We ran r2SCAN+U on hexagonal Ba3 Mn1 O9 Ti2 [P6$_3$mc, #186] (remark: without LO-TO splitting) and found that its highest optical phonon frequency at Γ is 774 cm-1. We ran r²SCAN on RbNH2SO3 [Pbca] (remark: without LO-TO splitting) and found that its highest optical phonon frequency at Γ is 3444 cm-1. When monoclinic Cd1 Ge1 O5 Zr1 [C2/c, #15] is calculated with HISS (remark: without LO-TO splitting), the highest optical phonon frequency at Γ is 897 cm-1. We ran r²SCAN on trigonal Li1 S1 Sc1 Te1 [P3m1, #156] (remark: without LO-TO splitting) and found that its highest optical phonon frequency at Γ is 395 cm-1. When tetragonal Au6 Hg1 Pd1 [I4/mmm, #139] is calculated with PET-MAD-S 1.6 (machine-learned potential) (remark: without LO-TO splitting), the highest optical phonon frequency at Γ is 135 cm-1. We ran MACE-MPA-0+D3(BJ) (machine-learned potential) on monoclinic Mo3 S3 Se2 Te1 [Cm, #8] (+0.75% biaxial strain parallel to (001)) (remark: without LO-TO splitting) and found that its highest optical phonon frequency at Γ is 413 cm-1. When Na2PdNiH6 [P-3m1] is calculated with GGA-PBEsol (remark: without LO-TO splitting), the highest optical phonon frequency at Γ is 1517 cm-1. When rhombohedral As4 In5 Sb1 [R3m, #160] is calculated with MACE-MPA-0 (machine-learned potential) (remark: without LO-TO splitting), the highest optical phonon frequency at Γ is 208 cm-1. We ran BEEF-vdW on AuAgCl6 [R-3] (remark: without LO-TO splitting) and found that its highest optical phonon frequency at Γ is 276 cm-1. When YVO4 [I41/amd] (-4.5% biaxial strain in the (001) plane, other dimensions held) is calculated with GGA-PBEsol (remark: without LO-TO splitting), the highest optical phonon frequency at Γ is 988 cm-1. In experiments on unstrained YVO4 (I41/amd), the highest zone-centre phonon is 891.1 cm⁻¹ (Raman). We ran PET-OMat-S (machine-learned potential) on tetragonal Ca1 Co1 P2 Rh1 [I$\bar{4}$m2, #119] (remark: without LO-TO splitting) and found that its highest optical phonon frequency at Γ is 351 cm-1. When In7AsSb6 [R3m] is calculated with GGA-PBEsol (remark: without LO-TO splitting), the highest optical phonon frequency at Γ is 203 cm-1.